Zn<sub>3</sub>SeTe<sub>2</sub> [P3m1] by r²SCAN => minimum optical phonon frequency ω<sub>min</sub> at the Γ point (imaginary modes negative) 40.57 cm^-1, Tr(κ<sub>L</sub>)/3 at room temperature 10.34 W/(m K), lattice thermal conductivity κ<sub>⊥</sub> (normal to c) at room temperature 10.43 W/(m K), c-axis phonon thermal conductivity κ<sub>ph</sub> at room temperature 10.14 W/(m K), average κ<sub>L</sub> at room temperature (isotopically pure) 10.74 W/(m K)
Pb6SnSe7 [I4/mmm] by r²SCAN => minimum optical phonon frequency ω<sub>min</sub> at the Γ point (imaginary modes negative) -64.54 cm^-1
TaNO [C2/m] by r²SCAN => minimum optical phonon frequency ω<sub>min</sub> at the Γ point (imaginary modes negative) 72.68 cm^-1, Tr(κ<sub>L</sub>)/3 at room temperature 8.575 W/(m K), average κ<sub>L</sub> at room temperature (isotopically pure) 8.578 W/(m K)
GaAl<sub>3</sub>AsSb<sub>3</sub> [P3m1] by LDA => minimum optical phonon frequency ω<sub>min</sub> at the Γ point (imaginary modes negative) 42.33 cm^-1
ordered Mg<sub>0.6</sub>Zn<sub>0.4</sub>O [C2/m], +1.5% biaxial strain in the (010) plane, other dimensions held by HSE => minimum optical phonon frequency ω<sub>min</sub> at the Γ point (imaginary modes negative) 131.5 cm^-1
FeSi-type RuSi [P213], -3% uniaxial strain along [001] by GGA-PBEsol => minimum optical phonon frequency ω<sub>min</sub> at the Γ point (imaginary modes negative) 159.1 cm^-1
double perovskite Sr<sub>2</sub>AlNbO<sub>6</sub>, +3% uniaxial strain along [111] by GGA-PBEsol => minimum optical phonon frequency ω<sub>min</sub> at the Γ point (imaginary modes negative) -54.08 cm^-1, mean electronic dielectric constant ε<sub>∞</sub> 4.647, n<sub>∞</sub> (orientational average) 2.156, n<sub>e</sub> − n<sub>o</sub> 0.020
Ga<sub>4</sub>As<sub>3</sub>Bi [Amm2] by GGA-PBEsol => minimum optical phonon frequency ω<sub>min</sub> at the Γ point (imaginary modes negative) 30.22 cm^-1
BaVNiAs2 [I-4m2] by GGA-PBEsol => minimum optical phonon frequency ω<sub>min</sub> at the Γ point (imaginary modes negative) 84.89 cm^-1
Ga3AlN2P2 [Cmm2] by PET-OMAD-S (machine-learned potential) => minimum optical phonon frequency ω<sub>min</sub> at the Γ point (imaginary modes negative) 121.9 cm^-1
Ba<sub>5</sub>As<sub>2</sub>OTe [P4/mmm] by MACE-MPA-0 (machine-learned potential) => minimum optical phonon frequency ω<sub>min</sub> at the Γ point (imaginary modes negative) 29.86 cm^-1
BaPd<sub>2</sub>Sn [R-3m] by AM05 => minimum optical phonon frequency ω<sub>min</sub> at the Γ point (imaginary modes negative) 56.59 cm^-1
K<sub>2</sub>CaTa<sub>2</sub>O<sub>7</sub> [I4/mmm] by MACE-MPA-0 (machine-learned potential) => minimum optical phonon frequency ω<sub>min</sub> at the Γ point (imaginary modes negative) -96.32 cm^-1
Ti<sub>4</sub>AuInC<sub>2</sub> [P-6m2] by SevenNet-0 (machine-learned potential) => minimum optical phonon frequency ω<sub>min</sub> at the Γ point (imaginary modes negative) 53.67 cm^-1
NiAgCu<sub>5</sub> [R3m] by GGA-PBEsol => minimum optical phonon frequency ω<sub>min</sub> at the Γ point (imaginary modes negative) 47.70 cm^-1
B2 PdAl [Pm-3m], +2.25% shear strain between [110] and [001] by MACE-MPA-0 (machine-learned potential) => minimum optical phonon frequency ω<sub>min</sub> at the Γ point (imaginary modes negative) 195.8 cm^-1
Au<sub>5</sub>Ag [Cmmm], +1% uniaxial strain along [010] by PET-OMAD-S (machine-learned potential) => minimum optical phonon frequency ω<sub>min</sub> at the Γ point (imaginary modes negative) 65.70 cm^-1
CsRb<sub>2</sub>P [Fm-3m], on the lattice of CsRb2As by PET-OMat-S (machine-learned potential) => minimum optical phonon frequency ω<sub>min</sub> at the Γ point (imaginary modes negative) 43.77 cm^-1
Fe3Co2Ni [P4mm] by GGA-PBEsol => minimum optical phonon frequency ω<sub>min</sub> at the Γ point (imaginary modes negative) 92.62 cm^-1
2H delafossite CuAlO<sub>2</sub>, -2.4% biaxial strain in the (11-20) plane by r2SCAN+D3(BJ)-ATM => minimum optical phonon frequency ω<sub>min</sub> at the Γ point (imaginary modes negative) 59.24 cm^-1, mean electronic dielectric constant ε<sub>∞</sub> 5.306, n<sub>∞</sub> (orientational average) 2.303; vs experiment: unstrained CuAlO2 (R-3m): electronic permittivity = 5.1 (single crystal, in the basal plane, fit to refractive-index dispersion from interference fringes)
CsK2Cu3As2 [R-3m] by GGA-PBEsol => minimum optical phonon frequency ω<sub>min</sub> at the Γ point (imaginary modes negative) 53.16 cm^-1
CuSnBiTe [R3m] by HSE => minimum optical phonon frequency ω<sub>min</sub> at the Γ point (imaginary modes negative) 30.42 cm^-1
wolframite-type GaNbO<sub>4</sub> by GGA-PBEsol => minimum optical phonon frequency ω<sub>min</sub> at the Γ point (imaginary modes negative) 134.8 cm^-1, mean electronic dielectric constant ε<sub>∞</sub> 5.532, n<sub>∞</sub> (orientational average) 2.352
Zr2PtCuAl4 [Amm2] by PET-MAD-S 1.6 (machine-learned potential) => minimum optical phonon frequency ω<sub>min</sub> at the Γ point (imaginary modes negative) 108.9 cm^-1